Computed values

Hf3 S4 Se4 V1 (space group P-3m1, trigonal) by PBEsol+SOC => net magnetic moment 0.09 μB/atom
Nb1 Pd1 Ta1 (space group P4/mbm, tetragonal), superlattice with 1/1 periodicity by TM (remark: doubtful) => extinction coefficient at 589 nm 3.939
(110)-oriented Te1 Y5 surface (space group P4/mmm, tetragonal), thickness t = 8.0 Å by r2SCAN meta-GGA => density of states within about 0.2 eV of the Fermi level 1.335 states/eV per atom
BaEu2F8 (space group C2/m) by r2SCAN meta-GGA => formation energy -4.07 eV/atom
BiCrO4 (space group Cmmm) by r2SCAN+U => mean Bader basin volume (Bi) 12.4 Å³, mean Bader basin volume (Cr) 8.0 Å³, mean Bader basin volume (O) 12.5 Å³
C1 Mo2 (space group Pbcn, orthorhombic) by r2SCAN meta-GGA => shear modulus 156 GPa, Young's modulus 400 GPa; vs measured: shear modulus 139 GPa (ultrasonic pulse-echo), Young's modulus 351 GPa (ultrasonic pulse-echo)
Cs6AlSb3 (space group P21/m), (010) surface, 9.7 Å film by DFT (PBEsol) => surface electron affinity 1.95 eV
Ca1 Cu2 Ga2 (space group I4/mmm, tetragonal) by r2SCAN meta-GGA => nearest neighbours (Cu–Ga) 2.42 Å, nearest neighbours (Ca–Cu) 3.25 Å